Computed values

We ran r²SCAN+rVV10 on La₇GaBi₂N₂ (lanthanum gallium bismuth nitride) (I4/mmm) and found that its shear modulus of elasticity is 32.4 GPa, its Young's modulus of elasticity is 83.1 GPa, its Poisson's ratio (μ) is 0.28, its crystal density is 7.33 g cm⁻³, its bulk modulus of elasticity is 63.2 GPa and its A^U is 0.42.
When SrCoNiGe₂ (strontium cobalt nickel germanide) (I-4m2) is calculated with r²SCAN, the modulus of the cobalt nuclear quadrupole coupling e²Qq/h is 19.6 MHz, the frequency of the uppermost Co NQR line is 4.19 MHz, the electric field gradient V_zz at Ni is -0.95 ×10²¹ V/m², the (V_xx − V_yy)/V_zz at the Ni site is 0.05, the modulus of the nickel nuclear quadrupole coupling e²Qq/h is 3.72 MHz and the frequency of the uppermost Ni NQR line is 1.86 MHz.
We ran r²SCAN on Ni₁₂CuSb₃ (nickel copper antimonide) (P4/mmm) and found that its total magnetic moment per atom is 0.08 μB per atom.
When C₃₀H₃₀O₆S₂ (C2) is calculated with r²SCAN+rVV10, the mean net atomic charge of C from Bader analysis is 0.09 e, the mean net atomic charge of H from Bader analysis is 0.06 e, the mean net atomic charge of O from Bader analysis is -1.21 e and the mean net atomic charge of S from Bader analysis is 1.37 e.
We ran r²SCAN+rVV10 on Na₂PuHf₂Se₆ (sodium plutonium hafnium selenide) (C2/m) and found that its magnitude of the spin contribution to the plutonium magnetic moment in the presence of SOC is 4.78 μ_B and its magnitude of the spin contribution to the hafnium magnetic moment in the presence of SOC is 0.15 μ_B.
We ran r²SCAN with HSE06 band edges on substitutional carbon on the phosphorus site in Sr₃P₁₄ (strontium phosphide) (P2₁/c) (Wyckoff 4e, x = 0.25, y = 0.0, z = 0.68) and found that its no-phonon line energy for electron trapping by the defect in charge state 0 is 1.72 eV, its reorganisation energy λ for electron capture by a centre of charge 0 is 0.50 eV, its mean phonon energy of the q → q − 1 electron-capture transition with q = 0 is 28 meV, its Huang–Rhys factor S (lower bound, electron capture, q = 0) is 17.9, its classical ΔE_b for nonradiative electron capture at charge 0 is 0.74 eV and its vertical emission energy for radiative electron capture by the 0 state is 1.22 eV.
When C₁₀H₄N₂S₂ (P-1) is calculated with r²SCAN+rVV10, the C24 is 9.0 GPa, the C25 is 4.6 GPa, the C26 is -6.9 GPa, the C34 is 8.2 GPa, the C35 is 3.5 GPa and the C36 is -0.3 GPa.
When BiMgCrO₅ (bismuth magnesium chromium oxide) (P2₁/c) is calculated with r²SCAN+U, the electric field gradient V_zz at Bi is -57.0 ×10²¹ V/m², the (V_xx − V_yy)/V_zz at the Bi site is 0.43, the modulus of the bismuth nuclear quadrupole coupling e²Qq/h is 582 MHz, the frequency of the uppermost Bi NQR line is 95.6 MHz, the electric field gradient V_zz at Mg is 0.93 ×10²¹ V/m² and the (V_xx − V_yy)/V_zz at the Mg site is 0.44.
When YH₂Br (P-3m1) (T = 300 K) is calculated with r²SCAN+rVV10, the median group velocity of heat-carrying phonons along the direction of highest thermal conductivity is 2.0 km s⁻¹ and the τ_median of heat carriers along the axis of largest κ is 11 ps.
When Cu6InSn (P-3m1) (2 + 2 superlattice) is calculated with GGA-PBEsol, the average volume per atom is 13.8 Å³ per atom.
We ran HSE on alpha-tungsten carbide and found that its bulk modulus is 427 GPa. Experimentally, WC (P-6m2) has a bulk modulus of 384 GPa (multi-anvil XRD equation of state).
We ran HSE on Si2SnGe (Cc) (+2% uniaxial strain along [001]) and found that its frequency of the lowest Γ-point optical mode (negative values denote imaginary frequencies) is 80.93 1/cm.
When Mg₂Al₂S₅ (magnesium aluminum sulfide) (P-3m1) is calculated with r²SCAN+rVV10, the crystal density is 2.45 g cm⁻³, the energy above the convex hull of competing phases is 29 meV/atom and the E_coh per atom is 4.39 eV atom⁻¹.
We ran r²SCAN+D3(BJ) on Al₂Ga₂TeSe₂S (Pm) and found that its directionally averaged hole effective mass (harmonic mean) is 0.447 m0, its highest phonon frequency at q = 0 for the cell used in the calculation is 406.2 1/cm and its mixing enthalpy with respect to Pm Ga₄TeSe₂S and Pm Al₄TeSe₂S is -30.04 meV/atom.
We ran rVV10 on tetragonal lead(II) oxide (sheared by +4.5% between the [100] and [001] axes) and found that its m_e* is 0.31 m0.
We ran r²SCAN+U on MgMnO₂ (magnesium manganese oxide) (P2₁/m) and found that its C46 is 14.6 GPa.
We ran r²SCAN with HSE06 band edges on substitutional magnesium on the lithium site in Li₄CaB₁₀O₁₆(OH)₄ (Pnc2) (growth environment most conducive to this defect, lattice site 4c (0.32, 0.55, 0.19)) and found that its defect formation energy at mid-gap is 0.96 eV.
We ran r²SCAN on the (111) surface of NiGaCr4Se8 (F-43m) (ending in half a plane of Cr over Ni, from the bulk band edges) and found that its surface ionization potential (IP) is 5.25 eV.
When CsSm2CuS4 (Cmcm) is calculated with r²SCAN+rVV10, the crystal density is 5.20 g cm⁻³ and the energy above the convex hull of competing phases is -18 meV/atom.
When Zr₄BN (Imma) is calculated with r²SCAN, the shear modulus of elasticity is 64 GPa and the Young's modulus of elasticity is 164 GPa.
We ran r²SCAN on LuAgO₂ (lutetium silver oxide) (P6₃/mmc) and found that its Ag 4d orbital occupancy per atom is 9.7, its centre of gravity of the occupied Ag 4d states with respect to the top of the valence band is -2.63 eV, its Lu 5d orbital occupancy per atom is 1.2, its centre of gravity of the occupied Lu 5d states with respect to the top of the valence band is -3.18 eV, its Lu 4f orbital occupancy per atom is 14 and its centre of gravity of the occupied Lu 4f states with respect to the top of the valence band is -2.15 eV.
We ran r²SCAN on PbBiWOx glass (Pb:Bi:W = 46:39:15) (remark: a learned potential made the glass) and found that its static dielectric constant is 24.208.
We ran r²SCAN on the Y-Au-Ga compound YAuGa₄ (Cmcm) and found that its Y 4d orbital occupancy per atom is 2.2, its band center ε_4d − E_F of occupied Y states is -2.95 eV, its Au 5d orbital occupancy per atom is 9.4, its band center ε_5d − E_F of occupied Au states is -6.15 eV, its Ga 4s orbital occupancy per atom is 1.1 and its band center ε_4s − E_F of occupied Ga states is -6.64 eV.
When C₉H₆N₂O₂S (P-1) is calculated with r²SCAN+SOC, the spin splitting of the valence band is 0.00 meV, the coefficient α of the SOC-induced valence-band spin splitting is 0.00 eV Å, the conduction-band spin splitting is 0.00 meV and the spin-splitting strength α in the conduction band is 0.00 eV Å.